zinc metagermanate (#38), +1% uniaxial strain along [010] / HSEsol / calculated smallest valence-to-conduction band gap at the same k-point 3.205 eV
ScMgCuTe3 (#11) / DFT-HSE06 / calculated minimum direct band gap 1.04 eV / calculated SOC-corrected band gap 0.79 eV / calculated direct band gap with SOC 0.90 eV
Pd2BiBa3O9 (#15) / DFT-r2SCAN / Bi-site V_zz 2.59 ×10²¹ V/m² / asymmetry parameter η of the Bi EFG tensor 0.66 / unsigned quadrupole coupling constant (QCC) of Bi 26.4 MHz / max. NQR freq. (Bi) 4.24 MHz
VMnF5 (#71) / r2SCAN+U shifted to the HSE06 gap / absorption threshold for vertical transitions at α = 1 μm⁻¹ 4.88 eV / calculated optical absorption onset relative to E_g 1.26 eV / absorption threshold for vertical transitions at α = 10 μm⁻¹ 6.10 eV / absorption coefficient at 589 nm from direct transitions 0.00 per μm / limiting efficiency of a 0.5-micrometre-thick solar cell based on the direct absorption spectrum 0.1 %
amorphous La82Hf18 oxide / r2SCAN+rVV10 (remark: a learned potential made the glass) / electronic dielectric constant 4.31 / zero-frequency dielectric constant 26.3
BaTi3B4O12 (#5) / r2SCAN+U / shear modulus 55.7 GPa / elastic modulus 149 GPa / Poisson's ratio σ 0.33 / volumetric mass density 3.95 g/cm^3 / modulus of hydrostatic compression 135 GPa / universal elastic anisotropy index 1.5
Cd3Zr3O (#227) / DFT-r2SCAN / calculated band gap E_g 0.00 eV
R-3m KYS2(0001) on Fm-3m ThO2(111) / r2SCAN+rVV10 with HSE06 band edges / valence band offset E_v(film) − E_v(substrate) 4.54 eV / conduction band offset E_c(film) − E_c(substrate) 1.76 eV
AgCu3 (#47) / DFT-r2SCAN / N(E_F) 0.28 per eV per atom
WTa (#74) / DFT-r2SCAN / volumetric mass density 17.99 g/cm^3 / cohesive energy E_c 8.07 eV/atom / density of states at the Fermi energy 0.675 per eV per atom
In3ZnMg3 (#65) / DFT-r2SCAN / ε_1 at 633 nm -21 / imaginary part of the dielectric function at 633 nm 14
MgHgSi2As4 (I-4) / HSE06+SOC / electrical conductivity per relaxation time σ/τ of the undoped material at 900 K 0.00061 ×10¹⁸ per Ω m s
AuPdNi2Sc4 (#166) / DFT-r2SCAN / density of states at the Fermi level with spin-orbit coupling 0.61 per eV per atom
Be2MgF6 (#5) / a hybrid's calculation of manganese's light (HSE06 ΔSCF on r2SCAN+U's structure, scaled to measurement) / luminescence energy of divalent manganese 2.46 eV
MnFeSi2O6 (C2/c), at 600 K / r2SCAN+U / κ_L,a 2.0 W/m·K / phonon thermal conductivity along b 2.0 W/m·K / phonon thermal conductivity parallel to c 4.0 W/m·K
Sn4CaSe6 (#1) / r2SCAN+rVV10 / E_form -0.69 eV/atom
CuZr4P (#124) / DFT-r2SCAN (remark: without LO-TO splitting) / highest-frequency Γ mode without LO–TO splitting 316 cm-1
AlPtMn (#194), (0001) face / DFT-r2SCAN / surface energy γ 1.45 J/m²
Cu2Pd3 (#139) / DFT-PBEsol / DOS within ~0.4 eV of E_F 1.131 states/eV per atom / Hill shear modulus 57.11 GPa / Young's modulus E in the Hill approximation 155.7 GPa / Poisson's ratio from the Hill-averaged bulk and shear moduli 0.363 / longitudinal sound speed in the polycrystalline material 4.889 km/s / aggregate shear-wave velocity V_S 2.266 km/s
BeSrK2I4Br2 (#15) / DFT-r2SCAN / volumetric mass density 3.31 g/cm^3 / E_compound − E_competing phases 42 meV per atom / cohesive energy E_c 3.08 eV/atom
P6/mmm VB2(10-12) on Fm-3m PbSe(100) / r2SCAN+rVV10 / smallest cross-interface atomic separation 2.54 Å
SnAg8 (#139) / PET-OMAD-S (machine-learned potential) / single-crystal elastic constant C44 41.02 GPa / Poisson's ratio from the Hill-averaged bulk and shear moduli 0.361 / longitudinal sound speed in the polycrystalline material 3.756 km/s / aggregate shear-wave velocity V_S 1.751 km/s / elastic Debye temperature θ_D 227.1 K
FeLaF6 (#225) / r2SCAN+U / E_form -3.48 eV/atom
cubic CaS(100) on top of monoclinic HfO2(111) / r2SCAN+rVV10 / interface separation energy 0.830 J/m² / smallest cross-interface atomic separation 2.23 Å / interfacial dipole energy -0.635 eV